DFT-r2SCAN predicts that ZnBe₂Se₃ in Cmc2₁ has an average volume per atom of 19 Å³ per atom.
r²SCAN+rVV10 gives Cs₂AgLaCl₆ in Fm3̄m an average volume per atom of 32 Å³ per atom.
BLYP+D3(BJ) gives ordered Na₁.₅Li₁.₅Sb in P6̄m2 an average volume per atom of 22 Å³ per atom.
DFT-r2SCAN gives Ca₂Cu in I4/mmm an average volume per atom of 28 Å³ per atom.
DFT-HSE06 predicts that Li₂SrGe in Pmmn has an average volume per atom of 23 Å³ per atom.
DFT-r2SCAN gives Co₃H in P6₃22 an average volume per atom of 8 Å³ per atom.
EAM (force field) predicts that Cu in Fm3̄m (+1% uniaxial deformation along [111]) has an average volume per atom of 12 Å³ per atom. Experiment gives unstrained Cu (Fm-3m) a volume of 11.50 Å³/atom (diffraction).
DFT-PBEsol predicts that rocksalt TiC has an average volume per atom of 10 Å³ per atom. In experiments on it, the volume is 10.13 Å³/atom (diffraction).
DFT-r2SCAN gives KBiTi₂O₆ in Pmma an average volume per atom of 13 Å³ per atom.
DFT-r2SCAN predicts that LiCr2O4 in Imma has an average volume per atom of 9 Å³ per atom.
DFT-r2SCAN predicts that delafossite CuGaO₂ in R3̄m has an average volume per atom of 11 Å³ per atom. When it is measured, the volume is 11.32 Å³/atom (diffraction).
DFT-r2SCAN predicts that Na2Au in I4/mcm has an average volume per atom of 25 Å³ per atom. Measurements on it find a volume of 25.31 Å³/atom (diffraction).
r²SCAN+rVV10 predicts that Hg₂UO₄ in R3̄m has an average volume per atom of 16 Å³ per atom.
DFT-PBEsol predicts that AlB2-type ZrB₂ (at p = 7.5 GPa) has an average volume per atom of 10 Å³ per atom. Experimentally, ZrB2 (P6/mmm) at ambient pressure has a volume of 10.18 Å³/atom (diffraction).
r²SCAN+rVV10 gives UTeO5 in Ama2 an average volume per atom of 17 Å³ per atom. Experiment gives UTeO5 (Pca21) a volume of 15.30 Å³/atom (diffraction).
DFT (LDA) predicts that CoRuP in Pnma has an average volume per atom of 11 Å³ per atom.